First-principles data

1. Al3AsInPSb2 [I2_12_12_1]: DFT (r2SCAN) volume 26.8 Å^3/atom
2. GeInPd4Pt [P4/mmm]: DFT (PBEsol) volume 15.9 Å^3/atom
3. GeHfPt [Pnma], (010) plane strained biaxially by +1.5%: HSE12s volume 17.0 Å^3/atom
4. Ag2S2SnTe [Cmc2_1]: hybrid DFT (HSE06) volume 27.5 Å^3/atom
5. Au9NiPt2 [C2/m], (001) plane strained biaxially by +3%: DFT (PBEsol) volume 16.5 Å^3/atom
6. B4Nb3 [Immm], (100) plane strained biaxially by +2%: DFT (r2SCAN) volume 10.8 Å^3/atom [experiment: unstrained B4Nb3 (Immm): volume 10.97 Å³/atom (diffraction)]
7. CaAgAsO4 [Cmcm]: r2SCAN+D3(BJ) volume 13.7 Å^3/atom
8. EuMoO6Ra2 [Fm-3m]: DFT (r2SCAN) volume 15.9 Å^3/atom
9. B2HfIr2 [I4/mmm]: hybrid DFT (HSE06) volume 12.2 Å^3/atom
10. calcium zinc oxysulfide (CaZnOS) [Pca2_1]: DFT (r2SCAN) volume 17.7 Å^3/atom
11. Cu4MoNi3 [P-4m2]: DFT (LDA) volume 11.1 Å^3/atom
12. O36OsSi12Ti5 [C2]: r2SCANh volume 11.6 Å^3/atom
13. Heusler InMgPd2: SevenNet-0 (machine-learned potential) volume 17.2 Å^3/atom
14. MoSe8Ti2Zr [C2/m], (100) plane strained biaxially by +1.5%: rVV10 volume 23.5 Å^3/atom
15. Br6CdSn [R-3]: vdW-DF-cx volume 29.1 Å^3/atom
16. Bi3LaPd3 [P6_3/m]: r2SCAN+rVV10 volume 24.3 Å^3/atom